Computed values

## MgTiNi₂Sb₂ (No. 122), at a temperature of 300 K
r²SCAN results
lattice thermal conductivity along the a axis: 11 W/(m K)
κph ∥ b: 11 W/(m K)
LTC along the c-axis: 10 W/(m K)
experiment: MgTiNi2Sb2 (alloy, F-43m): thermal conductivity = 2.6 W/(m K) (300 K, less the electrons' part), thermal conductivity = 5 W/(m K) (295 K, less the electrons' part, total conductivity less Wiedemann-Franz part)

## diamond cubic Si, Sn_Si-Oᵢ associate
HSE results
remark: shallow levels aren't counted
stable charge state for all Fermi levels in the gap: 0 e

## CuGaW₂O₈ (No. 15)
HSE results
calculated electronic band gap: 1.76 eV

## Zr₂N₂Se (No. 194), Seᵢ
r²SCAN with HSE06 band edges results
remark: further charges may be stable
zero-phonon energy for electron capture at a centre of charge +2: 0.58 eV
reorganization energy for electron capture by the q = +2 defect: 0.53 eV
mean phonon energy ħω for electron capture at q = +2: 30 meV
lower bound on the electron–phonon coupling strength (Huang–Rhys S) for electron capture at defect charge +2: 17.9
classical activation energy for non-radiative electron capture by a centre of charge +2: 0.00 eV

## AgInSnS₄ (No. 74), negative charge carriers (e⁻)
r²SCAN + spin-orbit coupling results
remark: The undoped crystal's own electrons and holes change the coefficient by 10 μV/K or more up to 10¹⁸ per cm³ at 900 K, and the second set's often at heavier doping and lower temperature too. Those values hang on the gap, and on giving electrons and holes the same relaxation time. r2SCAN usually makes a gap too narrow. HSE06 gives these bands a gap of 1.45 eV
peak relaxation-time-normalized power factor at 300 K with S at least 100 μV K⁻¹ in absolute value: 1.6 ×10¹⁰ W/(m K² s)
peak relaxation-time-normalized power factor at 600 K with S at least 100 μV K⁻¹ in absolute value: 6.4 ×10¹⁰ W/(m K² s)
peak relaxation-time-normalized power factor at 900 K with S at least 100 μV K⁻¹ in absolute value: 21 ×10¹⁰ W/(m K² s)

## Ba₃Cd₂Sb₄ (No. 12), positive charge carriers (holes)
HSE06 + spin-orbit coupling results
Seebeck coefficient α for a doping density of 1e+18/cm³ at 900 K: -14 μV K⁻¹
Seebeck coefficient α for a doping density of 1e+19/cm³ at 900 K: -12 μV K⁻¹
Seebeck coefficient α for a doping density of 1e+20/cm³ at 900 K: 17 μV K⁻¹
Seebeck coefficient α for a doping density of 1e+21/cm³ at 900 K: 46 μV K⁻¹

## CsVI₃ (No. 194)
r²SCAN + spin-orbit coupling results
orbital moment μL of V for spins parallel to the c axis: 0.020 Bohr magnetons
mL(V) with spins along the a direction: 0.022 Bohr magnetons

## CaLaNi₂In₄ (No. 38)
r²SCAN results
abs(CQ) for La: 40.3 MHz
frequency of the uppermost La NQR line: 8.61 MHz

## MnNi₄Cu₃ (No. 13)
r²SCAN results
Ni–Ni nearest-neighbor distance: 2.45 Å
Ni–Cu nearest-neighbor distance: 2.46 Å
Mn–Ni nearest-neighbor distance: 2.47 Å

## K₂Mn₃Po₄ (No. 72)
r²SCAN+rVV10 results
calculated electronic band gap: 1.71 eV

## TiNiZn2 (F-43m)
r²SCAN results
interband ε2 at 3 eV: 13
interband ε2 at 5 eV: 9.3

## L12 Ni₃Ge (No. 221), Nb_Ge, 1 out of 8
GGA-PBEsol results
DOS within ~0.4 eV of EF: 0.595 states/eV per atom

## ZrIn₂Al (No. 139)
PBEsol+SOC results
DOS within ~0.2 eV of EF: 0.347 states/eV per atom
⟨vF⟩: 6.244 10⁵ m/s

## ThAu₂Al₂ (No. 129)
r²SCAN results
cell volume per atom: 20.1 Å^3/atom

## InGa₂P₃ (No. 21)
GGA-PBEsol results
frequency of the lowest Γ-point optical mode (negative values denote imaginary frequencies): 72.45 cm⁻¹
directionally averaged lattice thermal conductivity κL at 300 K: 40.83 W/(m K)
average lattice thermal conductivity of the isotopically pure crystal at 300 K: 42.12 W/(m K)

## Nb₃Au/AlP(001) Schottky junction
r²SCAN results
γ_int: 0.78 J m-2